rock-salt PbTe in Fm-3m was studied in r2SCAN+rVV10, where its volume per atom equals 34.3 Å^3/atom. Experiment gives it a volume of 33.60 Å³/atom (diffraction).
Within r2SCAN, from the optical spectrum, SrNiP in P6₃/mmc (wavelength: 633, thickness: 10) is found to have a free-carrier plasma frequency ωp of 4.37 eV.
NaInO₂ in R3̄m (under uniaxial strain of -1.5% in the [0001] direction) was studied in PBE+D3(BJ) (remark: doubtful), where its harmonic mean of the directional hole effective masses equals 1.508 m_0.
Within RPBE, VSnSe₄ in P3̄m1 (remark: doubtful: it includes the strain energy of another functional's geometry) is found to have a heat of formation of -0.32 eV/atom.
Within r2SCAN+rVV10, KNaTe in P6₃/mmc is found to have a B0 of 18 GPa.
NaAlSi in P4/nmm (pressure: 2 GPa) was studied in LDA, where its volume per atom equals 19.0 Å^3/atom. When NaAlSi (P4/nmm) at ambient pressure is measured, the volume is 21.03 Å³/atom (diffraction).
LuRhH₃ in P4/nmm was studied in r²SCAN, where its heat of formation equals -0.56 eV/atom.
low-temperature phase MnBi in P6₃/mmc (transition: Curie) was studied in r2SCAN linear response, mean field, where its mean-field TC from linear-response exchange parameters equals 756 K.
Within r²SCAN, Sm₂InGe₂ in P4/mbm is found to have a volume per atom of 23.9 Å^3/atom. Measurements on it find a volume of 23.23 Å³/atom (120 K, diffraction).
The (0001) surface of hcp Ni in P63/mmc (4.1 Å film) was studied in PET-OMat-S (machine-learned potential), where its surface energy equals 1.93 J m⁻². Measurements on Ni (Fm-3m) find a mean surface energy of 2.28 J/m² (solid-vapor surface).
Co₂Cu in R3̄m was studied in r²SCAN, where its volume per atom equals 10.9 Å^3/atom.
Within r²SCAN, K2Rh4P3 in I4/mmm is found to have a maximum phonon frequency ω_max at the Gamma point (no NAC) of 395 cm-1, a min. optical phonon freq. of 54 cm-1 and a frequency of K vibrating in phase with its periodic images of 107 cm-1.
Within PBE+D3(BJ), a nanosheet of HfSnS₂Se₂ in Pm (1L) is found to have a cleavage energy Ecl of 0.35 J m⁻².
Within HSE, Na₂FeSnS₄ in I4̄ is found to have a calculated min. direct gap of 2.58 eV. In the lab, NaSn0.5Fe0.5S2 (alloy, trigonal, R-3m) shows a band gap of 1.5 eV (powder).
Within r2SCAN+rVV10, Ca₃O₂(OH)₂ in R3̄m is found to have a mass density of 2.92 g/cc, an energy relative to competing phases of 12 meV/atom and an E_coh of 5.11 eV/atom.
Within GW (G0W0@PBE), antifluorite Li₂Te is found to have a calculated minimum direct energy gap of 4.696 eV.